When Al on Ga's site next to a vacancy of O in InGaZnO4 [P2/m] (an ordered alloy) is calculated with HSE, the metastable (+2/+1) level relative to the valence band maximum is 2.85 eV, the metastable (+2/+1) level's depth below the conduction band minimum is 0.13 eV, the metastable (+1/0) level relative to the valence band maximum is 2.23 eV and the metastable donor ionization energy (+1/0) is 0.75 eV.

When ZrSi2-type hafnium digermanide is calculated with r²SCAN, the CIELAB lightness is 80, the CIELAB a* is 1, the b* (CIELAB color) is 3 and the metric chroma C*ab is 3.

We ran HSE06+D3(BJ) on an ultrathin sheet of Hf5S8Se2 [C2/m, monoclinic] (1L) and found that its E_vac − E_CBM is 4.85 eV.

We ran HSE on Rb2MnBrCl5 [I4mm, tetragonal] and found that its calculated direct band gap is 1.83 eV.

When the (102) facet of Ca2BeH2F4 [I-42m, tetragonal] is calculated with r2SCAN+rVV10, the E_vac − E_VBM is 5.70 eV.

When MgRhSi2 [Cmcm, orthorhombic] is calculated with r²SCAN, the Rh-4d N(EF) per eV per Rh atom is 0.28 and the Si-3p N(EF) per eV per Si atom is 0.29.

When manganese metatitanate-II is calculated with r2SCAN + SOC, the magnetic anisotropy energy density is -0.081 MJ/m³ and the magnetocrystalline anisotropy energy is -0.027 meV per magnetic atom.

As measured, Cu2ZnSnSe4 (I-4) at ambient pressure has a thermal conductivity of 3.2 W/(m K) and a thermal conductivity of 3.3 W/(m K) (300 K). When kesterite-type copper zinc tin selenide (P = 4.5 GPa) is calculated with r²SCAN, the lowest zone-centre optic mode frequency (negative when imaginary) is 53.58 1/cm, the average κL at 300 K is 7.741 W/(m·K), the phonon thermal conductivity κph in the plane normal to c at 300 K is 7.674 W/(m·K), the c-axis κ_lat at 300 K is 7.876 W/(m·K) and the average κL at 300 K (isotopically pure) is 7.868 W/(m·K).

We ran r2SCAN with HSE06's shift on amorphous (SiO2)0.58(MgO)0.42 (remark: a learned potential made the glass) and found that its calculated optical band gap (Tauc) is 5.879 eV and its RI at 633 nm is 1.568.

We ran r2SCAN with hybrid band edges on an a-Hf0.7Si0.3O1.45N0.36/4H-SiC gate stack (remark: a learned potential made the glass) and found that its valence band offset (barrier for holes) is 1.161 eV.

We ran r2SCAN+rVV10 on amorphous (HfO2)0.717(Al2O3)0.156(ZrO2)0.127 (remark: a learned potential made the glass) and found that its average Born dynamical charge of aluminum is 3.04 e, its average Born dynamical charge of hafnium is 4.88 e, its average Born dynamical charge of oxygen is -2.36 e and its average Born dynamical charge of zirconium is 5.05 e.

When Ba2Mg2CuP3 [P63/mmc, hexagonal] (300 K) is calculated with r²SCAN, the phonon frequency below which 50% of the heat is carried for a grain size of 100 nm is 87 1/cm and the phonon frequency below which 90% of the heat is carried for a grain size of 100 nm is 213 1/cm.